monoclinic Ta<sub>2</sub>SnO<sub>6</sub> (space group C2/m, no. 12), (001) biaxial strain, ε = -1.6% by r²SCAN => volume 14 Å³ per atom [measured: unstrained Ta2SnO6 (Cc): volume = 12.85 Å³/atom (diffraction)]
CoPa6Cl15 (space group Im-3m) by r2SCAN+U+rVV10 => average Bader charge of Co -2.17 e, average Bader charge of Pa 2.06 e, average Bader charge of Cl -0.68 e
trigonal ordered Mg<sub>0.5</sub>Hg<sub>0.5</sub>Se (space group P3m1, no. 156) by HSE06+SOC => ratio of a-axis electrical conductivity to relaxation time at 600 K without doping 0.00017 ×10¹⁸ per Ω m s, ratio of a-axis electrical conductivity to relaxation time at 900 K without doping 0.0092 ×10¹⁸ per Ω m s, ratio of c-axis electrical conductivity to relaxation time at 600 K without doping 0.00011 ×10¹⁸ per Ω m s, ratio of c-axis electrical conductivity to relaxation time at 900 K without doping 0.0060 ×10¹⁸ per Ω m s
AgIn(Te<sub>1−x</sub>S<sub>x</sub>)<sub>2</sub> (x = 0.75) (space group I-42d, no. 122), random-alloy phase by HSE06 => theoretical band-gap energy 1.2 eV
monoclinic ScPS<sub>2</sub> (space group Cm, no. 8) by r²SCAN => incompressibility 23 GPa
orthorhombic CeCrS<sub>3</sub> (space group Pnma, no. 62) by r2SCAN+U and PBEsol+U => electronic dielectric constant 11.9, lattice contribution to the static dielectric constant 10.7, n 3.45, birefringence magnitude 0.412, normal-incidence reflectivity from ε<sub>∞</sub> 0.303, optical polarizability 18.3 Å³ per formula unit
CuPt-ordered Ga<sub>0.5</sub>Al<sub>0.5</sub>As (space group R3m, no. 160), Si substitutional on Al (Si<sub>Al</sub>), at the chemical potential limit most favorable to the defect by r2SCAN with HSE06 band edges => defect formation energy at the valence band maximum (q = +1) -0.53 eV, defect formation energy at the valence band maximum (q = 0) 1.18 eV, defect formation energy at the valence band maximum (q = -1) 3.37 eV
triclinic BaV<sub>8</sub>O<sub>21</sub> (space group P-1, no. 2) by r²SCAN => average Bader charge of Ba 1.75 e, average Bader charge of V 2.31 e, average Bader charge of O -0.96 e
tetragonal YScMgCo (space group P4mm, no. 99) by r²SCAN => formation energy per atom -0.2 eV/atom
Cs2AgFeBr6 (space group Fm-3m) by r2SCAN+U+rVV10 => VB1–VB2 splitting in the spin channel of the VBM 0.66 eV
X2-Y2SiO5 (space group C2/c), Bi on Si's site by r2SCAN, against HSE06's band edges => energy of the defect's acceptor level (E<sub>VBM</sub> = 0) 2.82 eV, ionisation energy of the defect's deepest level with respect to the closer band edge 2.82 eV, defect emission peak energy 2.48 eV, classical energy barrier to non-radiative capture at the defect 1.27 eV
orthorhombic ScMgCo (space group Cmcm, no. 63) by r²SCAN => intensity reflection coefficient at 450 nm 54 %, intensity reflection coefficient at 550 nm 58 %, intensity reflection coefficient at 633 nm 60 %, intensity reflection coefficient at 650 nm 60 %
rhombohedral PdNiSn<sub>4</sub> (space group R-3m, no. 166) by r²SCAN => formation energy per atom -0.2 eV/atom
gamma-MoC by r²SCAN => F<sub>vib</sub>(50 K) 81 meV atom⁻¹, F<sub>vib</sub>(100 K) 81 meV atom⁻¹, F<sub>vib</sub>(200 K) 76 meV atom⁻¹, F<sub>vib</sub>(298 K) 66 meV atom⁻¹, F<sub>vib</sub>(600 K) 0.0 meV atom⁻¹, F<sub>vib</sub>(1000 K) -141 meV atom⁻¹
TlPu2I6 (space group P-31m) by r2SCAN+rVV10 => nearest-neighbour bond length d(Pu–I) 3.15 Å, nearest-neighbour bond length d(Tl–I) 3.44 Å
cubic K<sub>4</sub>UTa<sub>3</sub>O<sub>12</sub> (space group Im-3m, no. 229) by r2SCAN+U => electron effective mass for density of states calculations 2.8 mₑ, effective DOS N<sub>c</sub> (T = 300 K) 1.2e+20 cm⁻³, gap to the next-higher conduction band in the same spin channel 0.00 eV, density-of-states mass m<sub>d</sub>* for holes 20 mₑ, 300 K effective density of valence-band states N<sub>V</sub> 2.2e+21 cm⁻³, VB1–VB2 splitting in the spin channel of the VBM 0.89 eV